DFT results

HSE06+D3 predicts that a nanosheet of TaS2H (R3m) (1 ML) has a cleavage energy Ecl of 0.3 J/m².

v2-sregTM predicts that Pd2CoTi2Si4 (P-3m1) (uniaxial strain ∥ [11-20]: -0.8%) has an electronic density of states near the Fermi level (within about 0.2 eV) of 0.590 states/eV per atom.

r²SCAN+rVV10 with HSE06 band edges predicts that vanadium on the Mg site in MgGeTe2 (R-3m) (under the most favorable growth conditions for the defect) has an energy of formation for net charge +3 with the electron chemical potential at the VBM of 0.65 eV, an energy of formation for net charge +2 with the electron chemical potential at the VBM of 0.37 eV, an energy of formation for net charge +1 with the electron chemical potential at the VBM of 0.18 eV and an energy of formation for net charge 0 with the electron chemical potential at the VBM of 0.37 eV.

PET-OMat-S (machine-learned potential) predicts that antiperovskite CuFe3N has a formation energy from the elements of -0.1 eV atom⁻¹.

r²SCAN+U and HSE06 predicts that magnesium ferrite (Cmcm) has a position of the strongest infrared absorption band of 289 cm-1, an IR intensity of the most intense mode of 2345 km/mol, a combined IR intensity of all vibrational modes of 6698 km/mol and a maximum polar-mode LO frequency ωLO of 710 cm-1.

Experiment gives Ba2ZnTeO6 (12-layer polytype, R-3m) a bulk modulus of 108 GPa (powder, synchrotron X-ray diffraction in a diamond anvil cell with neon). DFT-r2SCAN predicts that Ba2ZnTeO6 (Fm-3m) has a slope of ω(P) for the highest-energy phonon of 6.4 cm-1/GPa, a −d ln ω_max/d ln V of 1.21, a minimum mode Grüneisen parameter γ_min (ω ≥ 50 cm-1) of 0.63 and a modulus of volume elasticity of 133 GPa.

In the lab, unstrained AlRu2Nb (Fm-3m) shows a volume of 14.43 Å³/atom (diffraction). r²SCAN+SOC predicts that L21 AlRu2Nb (uniaxial strain ∥ [001]: -1.6%) has a mean atomic volume of 14 A^3/atom.

DFT-PBEsol gives NiLaSc2 (P4mm) a formation energy from the elements of -0.1 eV atom⁻¹.

DFT-HSE06 predicts that Ti3GeO8 (C222) has a computed E_gap of 4.0 eV.

DFT-PBEsol predicts that CuTh2 (I4/mcm) has a K0 of 83 GPa.

MS2 gives MoW2Ta3 (P3m1) a computed E_gap of 0.0 eV.

DFT-r2SCAN gives L12 ZnCu3(111) surface (ZnCu3 termination above ZnCu3) a surface energy per unit area of 1.4 J/m².

HSE06 + SOC gives the Ga0.6875Al0.3125Sb/In0.4375Ga0.5625As0.75Sb0.25 interface on InAs(001) a conduction band offset (In0.4375Ga0.5625As0.75Sb0.25 relative to Ga0.6875Al0.3125Sb) of -1.035 eV and a computed band gap of Ga0.6875Al0.3125Sb of 0.996 eV.

DFT-PBEsol predicts that a neutral Al-on-Zn antisite in Pt5ZnAl2 (Cmmm) (32-atom cell) has an electronic density of states near the Fermi level (within about 0.4 eV) of 0.196 states/eV per atom.

r²SCAN+rVV10 predicts that Bi2MgTe4 (R-3m) has a K0 of 32 GPa.

As measured, C18H8N4O2 (C2/m) at ambient pressure has a volume of 10.04 Å³/atom (296 K, diffraction). HSE06+D3(BJ) gives C18H8N4O2 (C2/m) (at a pressure of 2 GPa) a mean atomic volume of 9 A^3/atom.